Simulation summary

rhombohedral LaAlO3 in R-3c, As substituting for O, 1 in 24; HSE (remark: doubtful: it includes the strain energy of another functional's geometry); ΔE_sub 10.73 eV
Sr2PtCuAs2 in P-6m2; HSE; average volume per atom 23.2 Å³/atom
MgTi5Ir6 in Immm; r²SCAN; λ_dip (reflectance) 690 nm; R_min at the reflectivity dip 53 %
Tb2Ti2O5S2 in I4/mmm, N-on-O substitution, Wyckoff site 8g, x = 0, y = 0.5, z = 0.1; HSE (remark: further charges may be stable; 4f levels left out); (0/-) thermodynamic transition level above the valence band edge 0.00 eV; (0/-) thermodynamic transition level below the conduction band edge 1.89 eV
L12 TiPd3, ε_biax = +2% in the (001) plane, all other strains zero; HSE; lowest zone-centre optic mode frequency (negative when imaginary) 94.06 cm-1
CeCu2Al3 in P6/mmm; r²SCAN; cerium site moment 0.92 μB
BiCoSbO6 in P42nm, at 300 kelvin; r2SCAN+U; cubic anharmonic force as a percentage of the harmonic force at classical thermal displacements 14; four-phonon percentage of the total scattering rate of heat-carrying phonons 4; percentage of lattice thermal conductivity from wave-like tunnelling 2
Cu15AuZn4 in P4/mmm; r²SCAN; ΔHf -0.07 eV/atom
YCBr in C2/m; r2SCAN with the coupling to phonons; γ (r2SCAN, with SOC correction if any) 2.98 mJ/(mol K²)
AgSiF5 in C2/c; r²SCAN; Bader volume averaged over Ag sites 20.2 Å3; Bader volume averaged over Si sites 2.3 Å3; Bader volume averaged over F sites 13.6 Å3
Ti10Ge3As3 in P-62m, (10-10) surface plane; r²SCAN; γ_surf 1.76 J/m^2
K2GeI4 in I4/mmm; WC; computed band gap 0.82 eV
Na2PtSe2 in Cmc21; r²SCAN (remark: signs depend on the cell's orientation); linear electrooptic coefficient r51 (electronic only) -3.02 pm/V; linear electrooptic coefficient r33 (electronic only) -1.80 pm/V; linear electrooptic coefficient r13 (electronic only) -1.79 pm/V; linear electrooptic coefficient r23 (electronic only) 0.20 pm/V; linear electrooptic coefficient r42 (electronic only) 0.17 pm/V
CsEuTe3O8 in P-1; HSE; computed band gap 2.41 eV
RbScTe2 in P63/mmc; r2SCAN+rVV10; me* (DOS) 1.8 m₀; NC (300 K) 6.3e+19 cm⁻³; E_CB2 − E_CB1 0.06 eV; mh 0.50 m₀; effective hole mass for density of states calculations 1.7 m₀; effective density of states for holes at T = 300 K 5.6e+19 cm⁻³
hcp Pd; r2SCAN + spin-orbit coupling; μ_orb of Pd (spins ∥ c) 0.056 μB; orbital moment μL of Pd with magnetisation parallel to [120] 0.057 μB
VBSeS3 in P-1; r2SCAN+rVV10; computed minimum direct band gap 0.53 eV
ordered CdTe0.5S0.5 in P-4m2; r²SCAN; mass per unit volume 5.34 g/cm3; energy above the lowest-energy combination of other phases 29 meV atom⁻¹; cohesive energy 2.50 eV/atom
Cs3EuSb2O6 in P-3m1; r²SCAN; europium site moment 6.03 μB
HfCr2Pt9 in P4/mmm; r²SCAN; quadrupole asymmetry parameter for hafnium 0.00; Cr-site Vzz -0.23 ×10²¹ V/m²; quadrupole asymmetry parameter for chromium 0.00
Ba5Ga3Al2Sn in P-6m2; r²SCAN; product of resistivity and electron mean free path along the least favourable axis 64.1 ×10⁻¹⁶ Ω m²
cubic Laves phase HfNi2; GGA-PBEsol; average volume per atom 13.3 Å³/atom; vs lab value: volume = 13.72 Å³/atom (diffraction)
NaLiMnSe2 in P3m1; r²SCAN; electron effective mass in the ab plane 2.2 m₀; electron mass parallel to the c-axis 12 m₀
Sr6CaMg in I4/mmm; r²SCAN; μ0M 0.050 T; electron spin polarisation at εF -12 %
FrPb2F5 in I4/mmm; r2SCAN+rVV10; electron effective mass 0.42 m₀
ordered Cd0.25Hg0.75S0.5Te0.5 in Amm2, neutral S vacancy defect, calculated in a cell of 32 atoms; GGA-PBEsol; mean radial displacement of the defect's first coordination shell (positive outward) -0.173 angstrom; maximum host-atom displacement 2.267 angstrom
Hf2S in P63/mmc; r²SCAN; average volume per atom 19.4 Å³/atom
Y3Ir2Ga7 in Cmmm; r²SCAN; hyperbolic spectral bandwidth Δ(ħω) 0.00 eV; mean imaginary part of the interband dielectric function from 800 to 2500 nm 31
LiAc2NpS6 in P21/c, 237Np Mössbauer parameters; r²SCAN; Np Mössbauer isomer shift with respect to NpAl2 -22 mm/s
melt-quenched amorphous Hf21.6La17O46.6N14.7; r2SCAN+rVV10 (remark: a learned potential made the glass); mass density ρm 7.998 g/cm3; Young's modulus (Y) 107.099 GPa; cation coordination number (mean) 6.137; mean bond length 2.291 angstrom; formation energy per atom -3.223 eV/atom
VCrB3 in Cmcm, (001) surface plane, outermost layer VCrB3, subsurface VCrB3; r²SCAN; E_vac − EF 5.12 eV
Y2SiMoO8 in I-4, ε_biax = +2.4% in the (001) plane, all other strains zero; r2SCAN+D3(BJ)-ATM; lowest zone-centre optic mode frequency (negative when imaginary) 102.8 cm-1; one-third of the trace of the high-frequency dielectric tensor 4.265; zero-frequency electronic refractive index (directional average) 2.065; birefringence Δn (ne − no) -0.087